Computed values

Q: What does DFT (r2SCAN) give for orthorhombic YCu6Zn6 (Immm)?
A: The V/N is 14 A^3/atom.

Q: What does DFT (r2SCAN) give for hexagonal Sc6Sn2Ge (P-62m)?
A: The V/N is 23 A^3/atom.

Q: What does DFT (r2SCAN) give for orthorhombic Hf4C3O (Cmmm)?
A: The V/N is 12 A^3/atom.

Q: What does DFT (r2SCAN) give for rhombohedral ordered In0.875Ga0.125Se (R3m)?
A: The V/N is 30 A^3/atom.

Q: What does AM05 give for PdRh3 (P-6m2)?
A: The V/N is 14 A^3/atom.

Task: estimate the MS2 result for chalcopyrite lithium gallium telluride (I-42d).
Answer: V/N 30 A^3/atom

Q: What does DFT (r2SCAN) give for U2PdGa3 (Cm)?
A: The V/N is 20 A^3/atom.

Task: estimate the r2SCAN+rVV10 result for LiBSe2 (I-42d).
Answer: V/N 18 A^3/atom

Q: What does DFT (r2SCAN) give for monoclinic K4CuAgSbBi (Cm) (+1.5% uniaxial strain along [001])?
A: The V/N is 34 A^3/atom.

Task: estimate the DFT (r2SCAN) result for monoclinic SrWBS5 (P21/c).
Answer: V/N 24 A^3/atom

Task: estimate the DFT (r2SCAN) result for a disordered solid solution of Gd3Nb0.5Sb0.5O7 (Cmcm) (remark: The cell didn't keep the structure that is given, since the atoms of one kind of site moved 0.18 Å together, so its values are those of a distorted form).
Answer: V/N 14 A^3/atom

Task: estimate the r2SCAN+rVV10 result for monoclinic TlAuPaTe4 (P21/m).
Answer: V/N 31 A^3/atom

Task: estimate the DFT (r2SCAN) result for triclinic BaCu2P2S6 (P-1).
Answer: V/N 23 A^3/atom

Task: estimate the r2SCAN+rVV10 result for GeIrS4 (C2/m).
Answer: V/N 19 A^3/atom

Q: What does r2SCAN+rVV10 give for rhombohedral MgFeF6 (R-3) (+2.4% biaxial strain in the (0001) plane)?
A: The V/N is 12 A^3/atom.

Q: What does DFT (r2SCAN) give for RuIr3 (I4/mmm)?
A: The V/N is 14 A^3/atom.

Q: What does DFT (r2SCAN) give for monoclinic Ti5Si2O (C2/m)?
A: The V/N is 14 A^3/atom.

Experimentally, unstrained ZrGeO4 (I41/a) has a volume of 10.41 Å³/atom (diffraction).
Task: estimate the DFT-LDA result for orthorhombic zirconium germanate (ZrGeO4) (Cmmm) (-2.25% biaxial strain in the (010) plane).
Answer: V/N 11 A^3/atom

Q: What does DFT (PBEsol) give for tetragonal NiAu4Cu (P4/mmm)?
A: The V/N is 15 A^3/atom.

Task: estimate the hybrid DFT (HSE06) result for rhombohedral Sr2PtPd3 (R-3m) (+1.6% biaxial strain in the (10-10) plane).
Answer: V/N 21 A^3/atom

Q: What does r2SCAN+rVV10 give for orthorhombic BaCaMgAs2 (Cmc21)?
A: The V/N is 28 A^3/atom.

Task: estimate the DFT (r2SCAN) result for orthorhombic W2Mo (Fmmm).
Answer: V/N 16 A^3/atom

Task: estimate the DFT (r2SCAN) result for orthorhombic HoNiGe (Pnma).
Answer: V/N 17 A^3/atom

Q: What does hybrid DFT (HSE06) give for RuNi3Cu4 (Cmm2) (remark: doubtful)?
A: The V/N is 12 A^3/atom.

Task: estimate the DFT (PBEsol) result for rhombohedral Na2TaBiO6 (R3) (+0.8% biaxial strain in the (10-10) plane).
Answer: V/N 13 A^3/atom

Task: estimate the optB86b-vdW result for cubic Ti2NbAu (Fm-3m).
Answer: V/N 16 A^3/atom

Task: estimate the DFT (r2SCAN) result for tetragonal ordered PbSe0.5Te0.5 (P4/mmm).
Answer: V/N 32 A^3/atom

Task: estimate the rev-vdW-DF2 result for WMo3S4Se2Te2 (P3m1) (P3m1 order with 0% unlike pairs).
Answer: V/N 20 A^3/atom

Task: estimate the SevenNet-l3i5 (machine-learned potential) result for trigonal Y2NOCl (P3m1).
Answer: V/N 18 A^3/atom

Task: estimate the DFT (r2SCAN) result for orthorhombic CuTiN2 (Pnma).
Answer: V/N 11 A^3/atom

Q: What does DFT (PBEsol) give for orthorhombic LaAsS (Pnma)?
A: The V/N is 23 A^3/atom.

Task: estimate the GAM result for Rb4AuBr3 (Cmmm).
Answer: V/N 44 A^3/atom